Computed values

1. CuPt-ordered InGaP2 (space group R3m): HSE06 with spin-orbit coupling calculated VBM–CBM gap 1.4 eV; vs expt.: band gap 1.85 eV (CuPt-ordered, 298 K, ordered alloy, smallest gap observed)
2. CsSiI3 (space group R3m, rhombohedral): DFT (r2SCAN) calculated VBM–CBM gap 0.7 eV
3. Heusler MgNi2In: r2SCAN+SOC calculated VBM–CBM gap 0.0 eV
4. BaMg2Sb2 (space group P-3m1): HSE06@PBE calculated VBM–CBM gap 1.4 eV
5. AuScS2 (space group R-3m, rhombohedral): DD-r2SCANH with spin-orbit coupling calculated VBM–CBM gap 2.1 eV
6. alpha-molybdic anhydride: hybrid DFT (HSE06) calculated VBM–CBM gap 3.3 eV; vs expt.: optical gap 3.05 eV (direct edge, optical spectra)
7. Rb4LiTlO4 (space group I222, orthorhombic): DFT (r2SCAN) calculated VBM–CBM gap 2.1 eV
8. Fr3Ra2SbBr4 (space group P4/mmm, tetragonal): hybrid DFT (HSE06) calculated VBM–CBM gap 0.6 eV
9. LaPd2Ge2 (space group I4/mmm), (100) surface, 4.4 Å film: DFT (r2SCAN) calculated VBM–CBM gap 0.0 eV; vs expt.: bulk LaPd2Ge2 (I4/mmm): band gap 0 eV (a metal, no gap)
10. Cu2ZnTiS4 (space group P-42m, tetragonal): DFT (r2SCAN) calculated VBM–CBM gap 1.8 eV
11. BeSiAs2 (space group P-4m2, tetragonal): DFT (r2SCAN) calculated VBM–CBM gap 1.0 eV
12. PbSnI4 (space group P21/m, monoclinic): hybrid DFT (HSE06) calculated VBM–CBM gap 2.0 eV
13. IrTeCl (space group P63mc, hexagonal): hybrid DFT (HSE06) calculated VBM–CBM gap 2.2 eV
14. MgGa3 (space group I4/mmm, tetragonal): DFT (r2SCAN) calculated VBM–CBM gap 0.0 eV
15. T2-MgAl2C2: HSE06@PBE calculated VBM–CBM gap 2.5 eV
16. InTeI (space group Pmmn, orthorhombic): hybrid DFT (HSE06) calculated VBM–CBM gap 0.7 eV